Calculated properties

Q: What does GGA-PBEsol give for SrRhNi (space group Imma)?
A: The lowest Γ-point phonon frequency excluding acoustic modes (imaginary reported as negative) is 96.36 cm-1, the λ is 0.261 and the 300 K electron mean free path is 6.685 nm.

Q: What does r²SCAN+rVV10 give for C30H36S4 (space group P-1)?
A: The closest C–H contact distance is 1.08 Å, the minimum C–C interatomic distance is 1.36 Å and the closest C–S contact distance is 1.71 Å.

Task: estimate the r²SCAN+rVV10 result for anhydrite (CaSO4) (space group Cmcm).
Answer: mean atomic volume 12.5 Å^3/atom
Experiment gives CaSO4 (Cmcm) a volume of 12.63 Å³/atom (diffraction).

Task: estimate the r²SCAN result for Sc2MgIn2 (space group P4/mbm).
Answer: bulk modulus 64 GPa

Q: What does r²SCAN+rVV10 give for C22H24N4O4Zn (space group P-1)?
A: The stiffness matrix element C24 is -5.5 GPa, the stiffness matrix element C25 is -9.3 GPa, the stiffness matrix element C26 is 5.5 GPa, the stiffness matrix element C34 is -7.8 GPa, the stiffness matrix element C35 is -6.0 GPa and the stiffness matrix element C36 is 11.7 GPa.

Q: What does r²SCAN give for Cs4(HSeO4)(HSO4)3 (space group P1)?
A: The CB effective mass m_e* at 18° from the a* direction is 1.1 m_e, the conduction-band effective mass at 21° to the b direction is 1.4 m_e and the electron effective mass m_e* at 15° from c is 1.5 m_e.

Task: estimate the r²SCAN result for Sc6Si2AsSe3 (space group C2/m).
Answer: mean imaginary dielectric constant ε₂ due to interband transitions at wavelengths of 800 to 2500 nm 8.8

Q: What does r²SCAN + spin-orbit coupling give for Cu2Ga2Te3S (space group C2)?
A: The spin-orbit split-off energy is 0.39 eV, the energy separation of the spin-split valence bands is 11 meV, the valence-band spin-splitting coefficient α is 0.55 eV Å, the spin-splitting energy ΔE (CB) is 16 meV and the spin-splitting parameter α of the conduction band is 0.82 eV Å.

Task: estimate the PBE0 result for HoPt3 (space group Pm-3m).
Answer: a-axis lattice constant 4.070 Å
As measured, it has a = 4.058 Å (diffraction).

Q: What does r²SCAN give for YAlIrO6 (space group P-31c)?
A: The principal EFG component V_zz at the Y site is -4.42 ×10²¹ V/m², the electric field gradient asymmetry η at the yttrium nucleus is 0.10, the principal EFG component V_zz at the Al site is 0.31 ×10²¹ V/m², the electric field gradient asymmetry η at the aluminum nucleus is 0.14, the size of the Al NMR quadrupolar coupling C_Q is 1.11 MHz and the highest nuclear quadrupole resonance frequency of aluminum is 0.333 MHz.

Q: What does r²SCAN give for Sc6Ge2SbS3 (space group C2/m)?
A: The principal EFG component V_zz at the Ge site is -1.35 ×10²¹ V/m², the electric field gradient asymmetry η at the germanium nucleus is 0.28, the size of the Ge NMR quadrupolar coupling C_Q is 6.39 MHz, the highest nuclear quadrupole resonance frequency of germanium is 1.06 MHz, the principal EFG component V_zz at the Sb site is 1.96 ×10²¹ V/m² and the electric field gradient asymmetry η at the antimony nucleus is 0.69.

Task: estimate the r²SCAN result for RhPt2Bi4 (space group C2/m).
Answer: unscreened Drude plasma frequency ħω_p 4.79 eV, minimum unscreened plasma energy over polarizations 3.80 eV, ħω of the lowest plasmon 16.13 eV, negative of the ratio of the real to the imaginary part of the permittivity at 633 nm 0.37, solar-weighted absorptance of an optically thick sample 34 % and visible light transmittance of a 10 nm film 23 %

Task: estimate the r²SCAN+rVV10 shifted to the HSE06 gap result for TlBiCl4 (space group C2/c).
Answer: index of refraction at 589 nm for light polarized 12° from the c-axis 2.03, refractive index at 589 nm for light polarized at 27° to a 2.09 and n (E ∥ b, λ = 589 nm) 2.15

Task: estimate the r²SCAN result for Y3Mg3CuZnGa (space group P-6).
Answer: elastic shear modulus 35.4 GPa, E 89.2 GPa, Poisson coefficient 0.26, mass density 4.48 g/cc, inverse volume compressibility 62.4 GPa and universal anisotropy factor A_U 1.2

Task: estimate the r²SCAN result for Mg3CoPd2Sn3 (space group P-62m).
Answer: size of the Co NMR quadrupolar coupling C_Q 98.5 MHz, highest nuclear quadrupole resonance frequency of cobalt 21.1 MHz, principal EFG component V_zz at the Pd site 4.90 ×10²¹ V/m², electric field gradient asymmetry η at the palladium nucleus 0.02, size of the Pd NMR quadrupolar coupling C_Q 78.3 MHz and highest nuclear quadrupole resonance frequency of palladium 23.5 MHz

Q: What does r²SCAN give for CoGeS (space group P21)?
A: The m_e* is 1.90 m_e.

Q: What does TASK give for Zr2GaB (space group R-3m)?
A: The calculated E_gap is 0.00 eV.

Q: What does r²SCAN give for B20 FeGe (space group P213)?
A: The magnetization M is 0.00 μB per atom.
Measurements on it find a saturation moment per atom of 0.5 μB (B20, bulk, field-saturated helimagnet).

Task: estimate the r²SCAN result for SrCd3Ga2 (space group P6/mmm).
Answer: bulk modulus 48 GPa

Q: What does r²SCAN give for Mg2CoZnCu2 (space group C2/m)?
A: The mass density is 5.926 g/cc, the mean nearest-neighbor separation is 2.572 Å, the a-axis lattice constant is 8.404 Å, the lattice parameter b is 4.906 Å, the unit-cell parameter c is 4.871 Å and the lattice parameter β (conventional cell) is 123.2 deg.

Task: estimate the HSE result for In7TiV8O32 (space group C2/m).
Answer: mass density 4.55 g/cc and E_hull (compound itself excluded from the hull) 26 meV/atom

Task: estimate the MACE-MPA-0 (machine-learned potential) result for Sr2Li2CoO2S2 (space group I4/mmm) (+0.75% uniaxial deformation along [001]) (remark: doubtful: it relaxed to a cell whose proportions differ from the given one's by over 8%).
Answer: elastic strain energy 0.254 meV/atom and uniaxial normal stress (compression negative) 0.665 GPa

Task: estimate the r²SCAN result for Rb5Li6B11O22 (space group C2).
Answer: stiffness matrix element C11 86.0 GPa, stiffness matrix element C12 43.0 GPa, stiffness matrix element C13 26.9 GPa, stiffness matrix element C22 80.8 GPa, stiffness matrix element C23 40.7 GPa and stiffness matrix element C33 86.7 GPa

Task: estimate the r²SCAN result for Cd4ZnS3Se2 (space group Imm2).
Answer: lowest Γ-point phonon frequency excluding acoustic modes (imaginary reported as negative) 36.38 cm-1, average lattice thermal conductivity at 300 K 4.808 W/(m·K) and isotopically pure lattice thermal conductivity κ_pure at 300 K, averaged over x, y and z 4.887 W/(m·K)